crystal; symmetry; case; functional; remark; result; experiment
Cd(0001) coating on B-terminated HfB2(0001); -; -; r2SCAN+rVV10; -; "separation work 2.20 J m⁻²; adhesion energy W_ad (capped at twice the metal's surface energy) 0.92 J m⁻²; Young contact angle θ_Y 0 °; interfacial distance 2.32 Å"; -
trigonal CaEu2Te3; P-3m1, no. 164; -; HSE06; -; calculated bandgap 1.09 eV; -
rhombohedral Ba3CaTe8Y3; R-3m, no. 166; -; r2SCAN+rVV10; -; ρλ figure of merit along the worst transport axis 58.9 ×10⁻¹⁶ Ω m²; -
tetragonal AlN5Nb2Ti2; I4/mmm, no. 139; spin-orbit: if heavy; linear response in r2SCAN; -; electron-phonon coupling constant 1.19; -
triclinic C15H10O2; P-1, no. 2; -; r2SCAN+rVV10; -; "electron effective mass for density of states calculations 8.4 mₑ; effective density of states in the conduction band at 300 K 6.2e+20 per cm³; energy of the next conduction band above the lowest one 0.15 eV; effective hole mass 2.0 mₑ; valence band DOS mass 4.3 mₑ; N_V (300 K) 2.2e+20 per cm³"; -
Am3N2; P-3m1; -; r2SCAN+rVV10; -; enthalpy of formation -1.16 eV/atom; -
hexagonal AlS; P6_3/mmc, no. 194; -; r2SCAN+rVV10; -; enthalpy of formation -1.01 eV/atom; -
Ba3Rh4Si16; I4/mmm; -; r2SCAN; -; "closest Si–Si contact distance 2.40 Å; NN Rh–Si separation 2.41 Å; NN Ba–Si separation 3.34 Å"; -
tetragonal La2S3; I-42d, no. 122; -; r2SCAN+rVV10; -; atomic volume 24.9 Å³ per atom; La2S3 (Pnma): volume 25.78 Å³/atom (diffraction)
delta-InNi(111) surface; -; outermost layer In, subsurface Ni and, on the other side, outermost layer Ni, subsurface In; r2SCAN; -; "surface energy γ̄ (mean of top and bottom surfaces) 1.31 J m⁻²; average isotropic surface stress (positive = tensile) 2.8 N/m"; -
KY3F10; Fm-3m; Hf on Y's site, in the growth that favours it most; r2SCAN with HSE06 band edges; -; "ΔE_f(q = +1) with the Fermi energy at the VBM -6.79 eV; ΔE_f(q = -1) with the Fermi energy at the VBM 9.02 eV"; -
Ti3RhZn2; P4mm; -; r2SCAN; -; "intraband plasma frequency 2.67 eV; rms Fermi velocity ⟨v_F²⟩^(1/2) 2.65 ×10⁵ m/s; bulk resistivity × electron mean free path 18.9 ×10⁻¹⁶ Ω m²; minimum plasma energy ħω_p 0.94 eV; ω_p,max 3.21 eV; product of resistivity and electron mean free path along the most favourable axis 13.2 ×10⁻¹⁶ Ω m²"; -
monoclinic Br5RbZn2; C2, no. 5; -; PBEsol; -; "lowest zone-center optical phonon frequency (negative if imaginary) 11.83 cm^-1; average high-frequency dielectric constant 3.311; n_avg (long-wavelength limit, mean over directions) 1.819"; -
orthorhombic BaHf2N3; Immm, no. 71; -; r2SCAN; -; "occupation n_5p per Ba atom 5.9; occupied Ba 5p band center relative to the Fermi level -13.74 eV; occupation n_5d per Hf atom 2.2; occupied Hf 5d band center relative to the Fermi level -4.41 eV; occupation n_2p per N atom 4.2; occupied N 2p band center relative to the Fermi level -4.44 eV"; -
hexagonal BaLiSb; P6_3/mmc, no. 194; -; LDA; without LO-TO splitting; highest Γ-point phonon frequency 357 cm^-1; -
cubic S8SnV4; F-43m, no. 216; -; r2SCAN; -; "phonon band centre 240 cm^-1; T_D derived from the average phonon frequency 460 K; width of the largest phonon bandgap 13 cm^-1; zero-point energy (ZPE) 44.6 meV atom⁻¹; constant-volume specific heat (Cv, 298 K) 0.495 J/(g K)"; -
trigonal CrLuO6Po; P-31c, no. 163; -; r2SCAN; -; spacing between the uppermost valence band and the next one of like spin 0.00 eV; -
orthorhombic CoFe2Pd; Cmmm, no. 65; under biaxial strain of +1.5% in the (001) plane; PBEsol; -; calculated bandgap 0.00 eV; -
tetragonal FePt9Sc2; P4/mmm, no. 123; -; r2SCAN; -; "density of states at the Fermi level with spin-orbit coupling 0.64 per eV per atom; cohesive energy per atom with spin-orbit coupling (SOC) 5.73 eV/atom"; -
trigonal F14Hg3Na6; P3, no. 143; -; r2SCAN; -; saturation magnetisation μ_0M_s 0.067 T; -
Y8CuSe4S3; R-3m; -; r2SCAN; -; "unscreened Drude plasma frequency ħω_p 3.14 eV; minimum Drude plasma frequency over polarization directions 2.88 eV; lowest bulk plasmon energy 16.87 eV; Q_LSP (−ε′/ε″) at 633 nm 0.56; α_s (opaque sample) 48 %; daylight transmittance of a 10 nm film 61 %"; -
orthorhombic CuIrNi2; Cmmm, no. 65; -; r2SCAN; -; net magnetization 0.33 μ_B/atom; -
tetragonal HfPt2Zn; I4/mmm, no. 139; -; r2SCAN; -; "hafnium electric field gradient (V_zz) -5.27 ×10²¹ V/m²; EFG asymmetry (Hf) 0.00; magnitude of the Hf quadrupole coupling constant 429 MHz; highest NQR transition frequency for Hf 91.9 MHz; zinc electric field gradient (V_zz) 0.57 ×10²¹ V/m²; EFG asymmetry (Zn) 0.00"; -
Al0.375Ga0.625As0.375P0.625/GaP heterojunction, coherently strained to (110)-oriented GaP; -; -; HSE06+SOC; -; "electron barrier from Al0.375Ga0.625As0.375P0.625 into GaP 0.286 eV; hole barrier from Al0.375Ga0.625As0.375P0.625 into GaP 0.116 eV; calculated band gap of Al0.375Ga0.625As0.375P0.625 1.817 eV; calculated band gap of GaP 2.218 eV"; -
tetragonal P2SiSr; I-42d, no. 122; holes; HSE06+SOC; -; maximum PF/τ at 900 K with a Seebeck coefficient of at least 100 μV/K in magnitude 14 ×10¹⁰ W/(m K² s); -
a-S-Ge-Te (34 at.% Ge and 30 at.% Te, balance S); -; -; r2SCAN+rVV10; a learned potential made the glass; "high-frequency dielectric constant ε_∞ 8.84; static permittivity ε_s 14.4"; -
4H-CSi; -; Be_C, 2a site at (0, 0, 0.19); r2SCAN with HSE06 band edges; further charges may be stable; full width at half maximum of the emission band at 300 K for hole capture at charge -1 0.42 eV; -
Ba4SrTe5; R-3m; +2.4% uniaxial strain along [0001]; HSE06; -; lowest zone-center optical phonon frequency (negative if imaginary) 33.55 cm^-1; -
Pb4Ga4GeS12; P-421c; -; r2SCAN; -; "Pugh's ratio B/G 1.74; speed of sound (longitudinal) 3.15 km s⁻¹; sound velocity v_T (shear mode) 1.80 km s⁻¹; mean sound speed 2.00 km s⁻¹; Debye temperature θ_D 206 K; minimum lattice thermal conductivity 0.45 W/m-K"; -
rhombohedral Ir3Se8; R-3, no. 148; -; r2SCAN; -; "ε_2 at 3 eV excluding the intraband (Drude) term 17; ε_2 at 5 eV excluding the intraband (Drude) term 11"; -
tetragonal Pt6Rh2Zn; P4_2/mnm, no. 136; -; r2SCAN; -; ρλ figure of merit along the worst transport axis 8.44 ×10⁻¹⁶ Ω m²; -
rhombohedral GeSb2Se4; R-3m, no. 166; -; r2SCAN+SOC; -; "spin-splitting energy ΔE (VB) 0.00 meV; spin-splitting parameter α of the valence band 0.00 eV Å; SOC-induced conduction-band spin splitting 0.00 meV; linear spin-splitting coefficient of the conduction band 0.00 eV Å"; -